With DFT-PBE, we obtain for Li₂BeBr₄ in No. 121 a density of 2.98 g/cm³, an energy above competing phases of 10 meV/atom and a cohesive energy of 3.12 eV/atom. Calculations on AuInSn in No. 129 with DFT-r2SCAN yield a density of states within about 0.2 eV of the Fermi level of 0.363 states/eV per atom. With r2SCAN+rVV10, we obtain for BiTe₂ in No. 12 an exfoliation energy of 21.6 meV/Å² and an exfoliation energy without the dispersion term of 6.1 meV/Å². With DFT-PBEsol, we obtain for LuRu in No. 221 a density of states within about 0.4 eV of the Fermi level of 0.994 states/eV per atom, a shear modulus (Hill average) of 59.65 GPa, a Young's modulus (Hill average) of 156.9 GPa, an elastic constant C11 of 238.4 GPa, an elastic constant C12 of 93.43 GPa and an elastic constant C44 of 52.35 GPa. With r2SCAN, of the electrons alone, at long wavelengths, we obtain for Cu2GeS3 in Cmc21 a refractive index of 3.197 and a birefringence of 0.212. With DFT-r2SCAN, we obtain for PdTe₅ in No. 164 a formation energy of -0.10 eV per atom. Calculations on Cs₂Pt₃CdTl₄ (0001) in No. 194 with DFT-r2SCAN yield a work function of 1.22 eV. Calculations on ordered Si₀.₅Sn₀.₅ in No. 186 with AM05 yield a volume of 27.0 Å³ per atom. Calculations on Cs₃V₂Br₉ in No. 194 with a test of r2SCAN+U+rVV10's magnetic order (no splitting calculated) yield a mean altermagnetic splitting in HSE06 of 0.000 eV. With DFT-PBEsol, we obtain for Rb3AuO in Pm-3m (on the lattice of K3AuO) a density of states within about 0.2 eV of the Fermi level of 0.258 states/eV per atom. With DFT-r2SCAN, we obtain for NbWMo in No. 42 a bulk modulus of 253 GPa. With PET-OMAD-S (machine-learned potential), we obtain for AlB2-type ScB2 in P6/mmm (at 5 GPa) a shear modulus (Hill average) of 192.1 GPa, a Young's modulus (Hill average) of 430.6 GPa, an elastic constant C11 of 494.6 GPa, an elastic constant C12 of 56.53 GPa, an elastic constant C13 of 67.21 GPa and an elastic constant C33 of 351.0 GPa. As measured, ScB2 (P6/mmm) at ambient pressure has a Young's modulus of 480 GPa (experiment quoted from Levchenko et al.). With DFT-PBE, we obtain for the (100) surface of rutile SnO2 in P42/mnm (9.7 Å film) a surface ionization energy of 8.02 eV. As measured, SnO2 (rutile, P42/mnm) has a surface ionisation energy of 8.5 eV. Calculations on Li₂CN₂ (lithium cyanamide) in No. 139 ((001) in-plane biaxial strain of +3%, no out-of-plane cell relaxation) with DFT (LDA) yield a hole mass (harmonic mean over directions) of 1.099 m_e, an energy relative to the unstrained cell of 5.366 meV/atom and a mean in-plane stress, positive in tension of 2.794 GPa. Calculations on LiIrAl₂ in No. 225 with DFT (LDA) yield a formation energy of -0.73 eV per atom. Calculations on AcGeO₂N in No. 4 with DFT-r2SCAN yield a calculated band gap of 3.34 eV. Calculations on a sheet of SnSb₂Se₂Te₂ in No. 160 (2-layer) with DFT (LDA) (remark: doubtful) yield a surface electron affinity of 5.16 eV. With r2SCAN+U, we obtain for Co₃Mn₃W₂O₁₂ in No. 1 a volume of 11.1 Å³ per atom. With PBE against the same structure, we obtain for CaAl2S4 in I-4 (compare: structure) an energy in PBE above the lower structure in its try's report of 41 meV per atom. With DFT-r2SCAN, we obtain for MoAs₄ in No. 15 a density of 6.64 g/cm³, an energy above competing phases of 66 meV/atom, a cohesive energy of 3.52 eV/atom and a states at Fermi level of 0.14 per eV per atom. With DFT-PBE, we obtain for α-gallium (under 5 GPa) (remark: without LO-TO splitting) a highest zone-center phonon of 256 cm⁻¹. When Ga (Cmce) at ambient pressure is measured, the highest zone-centre phonon is 246 cm⁻¹ (Raman scattering). Calculations on Ba₂AgMoO₆ in No. 128 with r2SCAN+U (remark: the magnetic order is undecided) yield a largest atomic moment of 0.30 μB, a magnetisation of 0.00 T, a size of the spin polarisation at Fermi level of 0.0 % and a lead of parallel spins over the best other order of -3 meV per magnetic atom. With DFT-r2SCAN, we obtain for FeO(OH) (iron oxyhydroxide) in No. 198 a magnetic moment of 0.00 μB per atom. With r2SCAN+rVV10, we obtain for Cs₂PtAs₂ in No. 63 a volume of 33.1 Å³ per atom.